First-principles data

r²SCAN run on ScPd4In3 [I4/mmm] finished: E_above_hull = 0.0 meV per atom, cohesive energy per atom = 4.18 eV/atom, density of states at the Fermi energy = 0.33 per eV per atom, bare Sommerfeld coefficient = 6.24 mJ/(mol K²), ρ_calc = 9.71 g cm⁻³
PBEsol+DMFT run on ZrCoCuSi2 [F222] finished: electronic heat capacity coefficient = 13.290 mJ/(mol K²)
r²SCAN run on HfTaMoIr [F-43m] finished: E_above_hull = 23 meV per atom, cohesive energy per atom = 7.38 eV/atom, density of states at the Fermi energy = 0.20 per eV per atom, bare Sommerfeld coefficient = 1.88 mJ/(mol K²), ρ_calc = 16.01 g cm⁻³, ΔE_f with SOC = -0.630 eV/atom
ab initio molecular dynamics (r2SCAN, at a learned potential's melting point) run on TiGe [Pnma] finished: latent heat of fusion (AIMD) = 51.6 kJ/mol, solid-to-liquid volumetric change at the melting point = 6.3 %, AIMD crystal volume at the calculated melting temperature = 17.15 Å3/atom, melt density from ab initio molecular dynamics at the calculated melting temperature = 5.49 g cm⁻³, average atomic diffusion coefficient in the melt at the calculated melting point (AIMD) = 1.1 10⁻⁵ cm²/s, AIMD density of states at the Fermi level of the liquid at the calculated melting point = 0.83 per eV and atom
r²SCAN run on KIr2GeP [I4mm] finished: E_above_hull = 0.0 meV per atom, cohesive energy per atom = 5.08 eV/atom, density of states at the Fermi energy = 0.23 per eV per atom, bare Sommerfeld coefficient = 2.70 mJ/(mol K²), ρ_calc = 8.17 g cm⁻³, ΔE_f with SOC = -0.580 eV/atom
r²SCAN run on Ce3ZnS6 [Cmc2_1] finished: E_above_hull = 31 meV per atom, cohesive energy per atom = 5.13 eV/atom, density of states at the Fermi energy = 1.42 per eV per atom, bare Sommerfeld coefficient = 33.5 mJ/(mol K²), ρ_calc = 4.61 g cm⁻³
PBEsol+DMFT run on Cr2WMoN4 [P-6m2], (11-20) surface, 5.6 Å film finished: electronic heat capacity coefficient = 42.008 mJ/(mol K²)
r²SCAN run on BaTe2O6 [Cmcm] finished: 50 K vibrational entropy = 24.3 J/(mol K), 100 K vibrational entropy = 66.6 J/(mol K), 200 K vibrational entropy = 144.0 J/(mol K), 298 K vibrational entropy = 207.0 J/(mol K), 600 K vibrational entropy = 342.0 J/(mol K), 1000 K vibrational entropy = 451.8 J/(mol K)
r²SCAN run on alpha-Ti [P63/mmc] finished: lowest optical-branch frequency at the BZ center (negative for an imaginary mode) = 147.2 cm^-1, direction-averaged CLTE at 300 K = 7.160 ppm/°C, macroscopic Grüneisen parameter at 300 K = 1.099, C_p at 300 K = 24.10 J/(mol K), entropy at 298.15 K = 30.62 J/(mol K) [observed: linear thermal expansion coefficient 8.6 10⁻⁶/K (α (hexagonal)), Grüneisen parameter 1.2, heat capacity 6 cal/(mol K) (298 K), standard entropy 7.334 cal/(mol K) (α, 298 K)]
r²SCAN run on ScBa2TaO6 [Amm2] finished: lowest optical-branch frequency at the BZ center (negative for an imaginary mode) = 87.48 cm^-1, direction-averaged CLTE at 300 K = 5.865 ppm/°C, macroscopic Grüneisen parameter at 300 K = 0.998, C_p at 300 K = 204.7 J/(mol K), entropy at 298.15 K = 235.7 J/(mol K)
PBEsol+DMFT run on MnGe [P213], +1% biaxial strain in the (111) plane finished: electronic heat capacity coefficient = 21.70 mJ/(mol K²) [observed: unstrained MnGe (P213): Sommerfeld coefficient 16 mJ/(mol K²)]
r²SCAN run on V2MoAu [P4/mmm] finished: E_above_hull = 69 meV per atom, cohesive energy per atom = 4.67 eV/atom, density of states at the Fermi energy = 0.50 per eV per atom, bare Sommerfeld coefficient = 4.68 mJ/(mol K²), ρ_calc = 10.91 g cm⁻³, ΔE_f with SOC = -0.092 eV/atom
r²SCAN run on AlB2-type zirconium boride (ZrB2) finished: specific heat (300 K) = 0.434 J g⁻¹ K⁻¹, electronic specific heat C_el = 0.3 J/(mol K)
r²SCAN run on GaAlBi [P-1] finished: E_above_hull = 157 meV per atom, cohesive energy per atom = 2.76 eV/atom, density of states at the Fermi energy = 0.37 per eV per atom, bare Sommerfeld coefficient = 2.64 mJ/(mol K²), ρ_calc = 7.10 g cm⁻³, ΔE_f with SOC = 0.157 eV/atom
a learned potential, harmonic, at constant volume, without any electrons' part, on a structure that the potential relaxed and DFT didn't run on KGdFe2Ti4O12 [P42mc] finished: harmonic heat capacity at 298 K by a learned potential = 386 J/(mol K)
PBEsol+DMFT run on RuCo5Cu2 [Immm], shear strain of +4.5% between the [001] and [100] directions finished: electronic heat capacity coefficient = 134.32 mJ/(mol K²)
PBEsol+DMFT run on ZrV2C [Cmcm] finished: electronic heat capacity coefficient = 7.660 mJ/(mol K²)
PBEsol+DMFT run on YTiAl4 [F-43m] finished: electronic heat capacity coefficient = 6.558 mJ/(mol K²)
r²SCAN run on YPd8Au2 [C2/m] finished: E_above_hull = 12 meV per atom, cohesive energy per atom = 4.34 eV/atom, density of states at the Fermi energy = 0.65 per eV per atom, bare Sommerfeld coefficient = 16.9 mJ/(mol K²), ρ_calc = 12.43 g cm⁻³, ΔE_f with SOC = -0.368 eV/atom
r²SCAN run on BaSr2SnO [P4/mmm] finished: direction-averaged CLTE at 300 K = 15.53 ppm/°C, macroscopic Grüneisen parameter at 300 K = 1.562, C_p at 300 K = 122.20 J/(mol K), entropy at 298.15 K = 209.25 J/(mol K)
r2SCAN+rVV10 run on melt-quenched amorphous Ti0.85Pb0.08Nb0.07O1.955 (remark: a learned potential made the glass) finished: S_vib at T = 300 K = 2.21 k_B per atom, zero-point energy = 72.1 meV per atom
r²SCAN run on Ti5Rh4Pd [Pmmm] finished: E_above_hull = 22 meV per atom, cohesive energy per atom = 5.67 eV/atom, density of states at the Fermi energy = 0.95 per eV per atom, bare Sommerfeld coefficient = 22.3 mJ/(mol K²), ρ_calc = 8.43 g cm⁻³
r²SCAN run on BaCu2SiSeS3 [P1] finished: 50 K vibrational entropy = 44.0 J/(mol K), 100 K vibrational entropy = 108.0 J/(mol K), 200 K vibrational entropy = 206.4 J/(mol K), 298 K vibrational entropy = 275.2 J/(mol K), 600 K vibrational entropy = 406.4 J/(mol K), 1000 K vibrational entropy = 506.4 J/(mol K)
r²SCAN run on Ba2SrCaAu [P4/mmm] finished: E_above_hull = 70 meV per atom, cohesive energy per atom = 2.59 eV/atom, density of states at the Fermi energy = 0.76 per eV per atom, bare Sommerfeld coefficient = 8.90 mJ/(mol K²), ρ_calc = 3.88 g cm⁻³, ΔE_f with SOC = -0.312 eV/atom
r²SCAN run on MnPt3 [P63/mmc] finished: E_above_hull = 39 meV per atom, cohesive energy per atom = 5.54 eV/atom, density of states at the Fermi energy = 0.70 per eV per atom, bare Sommerfeld coefficient = 6.56 mJ/(mol K²), ρ_calc = 17.76 g cm⁻³, ΔE_f with SOC = -0.455 eV/atom
PBEsol+DMFT run on (100) Ba2CuN2 surface [I4/mmm], 8.0 Å thick film finished: electronic heat capacity coefficient = 12.830 mJ/(mol K²)
r2SCAN+rVV10 run on Cd7ZnTe8 [F-43m] finished: heat capacity C_v at 50 K = 206 J/(mol K), heat capacity C_v at 100 K = 323 J/(mol K), heat capacity C_v at 200 K = 378 J/(mol K), heat capacity C_v at 298 K = 389 J/(mol K), heat capacity C_v at 600 K = 397 J/(mol K), heat capacity C_v at 1000 K = 398 J/(mol K)
r²SCAN run on Sr2Ni4InAs3 [P-4m2] finished: E_above_hull = 98 meV per atom, cohesive energy per atom = 3.92 eV/atom, density of states at the Fermi energy = 0.66 per eV per atom, bare Sommerfeld coefficient = 15.7 mJ/(mol K²), ρ_calc = 6.97 g cm⁻³
r²SCAN run on Pd6AlSe2 [I4mm] finished: E_above_hull = 28 meV per atom, cohesive energy per atom = 4.14 eV/atom, density of states at the Fermi energy = 0.45 per eV per atom, bare Sommerfeld coefficient = 9.63 mJ/(mol K²), ρ_calc = 8.96 g cm⁻³
PBEsol+DMFT run on ZrTiAg [I4mm] finished: electronic heat capacity coefficient = 4.335 mJ/(mol K²)
r²SCAN run on MoRh2 [Cmcm] finished: E_above_hull = 0.0 meV per atom, cohesive energy per atom = 5.76 eV/atom, density of states at the Fermi energy = 0.67 per eV per atom, bare Sommerfeld coefficient = 4.71 mJ/(mol K²), ρ_calc = 11.78 g cm⁻³
r2SCAN+U run on Pu7O12 [R-3] finished: E_above_hull = 3 meV per atom, density of states at the Fermi energy = 0.83 per eV per atom, bare Sommerfeld coefficient = 37.0 mJ/(mol K²), ρ_calc = 10.92 g cm⁻³, electronic density of states N(E_F) with SO coupling = 0.83 per eV per atom